r²SCAN run on La6CoNi2 [P21/c] finished: average Bader charge of La = 0.78 e, average Bader charge of Co = -1.48 e, average Bader charge of Ni = -1.62 e
r²SCAN run on ScRh₂Si [Cmcm] finished: Bader volume averaged over Sc sites = 9.9 Å3, Bader volume averaged over Rh sites = 18.9 Å3, Bader volume averaged over Si sites = 11.8 Å3
r2SCAN+rVV10 run on Fm-3m Mg2Sn(111) on P63/mmc MoTe2(0001) finished: work of interfacial separation = 0.423 J/m², minimum interfacial distance = 2.98 Å, interfacial dipole shift = -0.835 eV
r2SCAN+rVV10 run on BaZrCl6 [C2/c] finished: E_f = -2.50 eV per atom
r2SCAN+rVV10 run on WC-type MoP(101̄1) on perovskite GdGaO₃(100) finished: minimum interfacial distance = 2.11 Å, interfacial dipole shift = 0.50 eV
r2SCAN+rVV10 run on melt-quenched amorphous YAlZrHfOxNy (Y:Al:Zr:Hf = 70:11:10:9, O:N = 88:12) (remark: a learned potential made the glass) finished: density ρ = 5.40 g/cm^3
r²SCAN run on Ruddlesden-Popper Sr2TiO4 [I4/mmm] finished: volume per atom = 13.6 A^3/atom [lab value: volume = 13.58 Å³/atom (diffraction)]
r²SCAN run on BaPO₃F [P2₁/c] finished: 5p orbital population per Ba atom (occupied states) = 6.0, occupied Ba 5p band center relative to the valence band maximum = -10.02 eV, 3p orbital population per P atom (occupied states) = 1.1, occupied P 3p band center relative to the valence band maximum = -4.54 eV, 2p orbital population per O atom (occupied states) = 5.1, occupied O 2p band center relative to the valence band maximum = -2.13 eV
strained cells' stresses (r2SCAN) run on CuGaSeS [Cc], temperature: 600, bands: hse06, carriers: electrons, doping: 19 finished: longitudinal elastic constant supplied to AMSET = 125 GPa
a learned potential run on melt-quenched amorphous Al₀.₆₆Si₀.₂₄Ta₀.₁O₁.₇₂ finished: density ρ = 3.331 g/cm^3, atomic number density ρ_0 = 77.712 atoms/nm³, mean cation coordination number = 4.412
r2SCAN+rVV10 run on hexagonal ZrB₂(112̄0) on tetragonal Ag₂BaGeS₄(100) finished: minimum interfacial distance = 1.87 Å, interfacial dipole shift = -0.89 eV
r²SCAN run on Sr₁₅Ti₆Tc₄O₃₅ [Immm] finished: E_f = -3.06 eV per atom
r2SCAN+rVV10 run on Cd₃MgS₂Te₂ [R3m] finished: E_f = -0.78 eV per atom
r²SCAN run on TaS₃ [Cmcm] (remark: doubtful: it includes the strain energy of another functional's geometry) finished: E_f = -0.91 eV per atom
r²SCAN run on Sr₂Rh₃Ga₅ [Ibam] finished: 4d-projected local density of states at the Fermi level per eV per strontium atom = 0.40, 4d-projected local density of states at the Fermi level per eV per rhodium atom = 0.49, 4s-projected local density of states at the Fermi level per eV per gallium atom = 0.045, 4p-projected local density of states at the Fermi level per eV per gallium atom = 0.45
r²SCAN run on Sr₂AlAsO₆ [Fm3̄m] finished: static k value = 17.1
r²SCAN run on NbPd14Au [P4/mmm] finished: E_f = -0.16 eV per atom
r²SCAN run on Na2C2O4 [P21/c] finished: volume per atom = 11.6 A^3/atom [lab value: volume = 11.92 Å³/atom (295 K, diffraction)]
DD-RSH-CAM run on In₂TiO₅ [Pnma], native titanium interstitial (Tiᵢ) (remark: further charges may be stable) finished: (4+/3+) charge transition level above the VBM = 3.51 eV, (+/0) charge transition level above the VBM = 4.51 eV, (+/0) charge transition level below the CBM = 0.00 eV
r²SCAN run on Sc₆As₃P₂S [C2/m] finished: R at λ = 450 nm = 37 %, R at λ = 550 nm = 40 %, R at λ = 633 nm = 39 %, R at λ = 650 nm = 38 %
HSE run on ZnTe, defect pair of a hydrogen interstitial and nitrogen substituting for tellurium (Hᵢ–N_{Te}) (remark: the host may rearrange around N_Te–H_i(-2)) finished: association energy for n-type limit, E_F = E_c (positive if bound) = 0.54 eV
r2SCAN+rVV10 shifted to the HSE06 gap run on Cs₃Dy₃HfS₈ [R3̄m] (remark: 4f levels left out) finished: calculated optical absorption onset relative to E_g = 0.65 eV, threshold energy for direct absorption of 10 per micrometer = 3.70 eV, α_direct at λ = 589 nm = 0.00 per μm, maximum theoretical PV efficiency for a 0.5-micrometer-thick absorber (direct absorption only) = 2.0 %
r2SCAN+U run on Li₄CoPtO₆ [C2] finished: magnitude of the spin contribution to the cobalt magnetic moment in the presence of SOC = 1.11 μ_B, total m_s (with SOC) = 1.00 μB per formula unit
r2SCAN+rVV10 run on Fm-3m CaF2(111) on R-3m NaTmS2(0001) finished: work of interfacial separation = 0.494 J/m², minimum interfacial distance = 2.42 Å, interfacial dipole shift = 1.00 eV
r2SCAN+rVV10 run on LiCa2Br5 [Cmcm] finished: m*_DOS (electrons) = 1.6 m_e, effective density of states in the conduction band at 300 K = 5.2e+19 cm⁻³, energy separation between the two lowest conduction bands = 0.00 eV, effective mass of a hole (m*_h) = 1.4 m_e, DOS effective mass m*_DOS (holes) = 2.9 m_e, effective density of states in the valence band at 300 K = 1.2e+20 cm⁻³
r2SCAN+rVV10 with HSE06 band edges run on hexagonal WS₂(0001) on a tetragonal ScVO₄(101) substrate finished: valence band step from the substrate to the film = 1.76 eV, conduction band step from the substrate to the film = -0.88 eV
r²SCAN run on Ba₂Ga₃Al [Fmmm] finished: L* (CIELAB colour) = 63, a* = -2, yellowness (b*) = -17, metric chroma C*_ab = 17
r2SCAN, for the best-conducting or the mean polarisation run on SrY₅P₂S₄ [P3̄m1] finished: lowest plasmon excitation energy (polarization-averaged or polarized along the best-conducting direction) = 1.93 eV
GGA-PBEsol run on InBiS₂, (100) slab, about 12 Å thick (on the ordered crystal's own axes), with O for the outermost S (remark: doubtful) finished: workfunction = 4.15 eV
r²SCAN run on Y₂ScZrO [P4/mmm] finished: density of states at the Fermi energy = 0.97 per eV per atom
r2SCAN with HSE06 band edges run on Na₂LuMoO₄(PO₄) [Ibca], nitrogen substituting for oxygen (N_{O}), site 16f at 0.04 0.13 0.77, in the growth that favours it most (remark: further charges may be stable) finished: formation energy for E_F in the middle of the band gap = 2.67 eV
r²SCAN run on Zr₂Ni₂Ga [P4/mbm] finished: λ at the reflectance dip = 630 nm, reflectance at the dip minimum = 51 %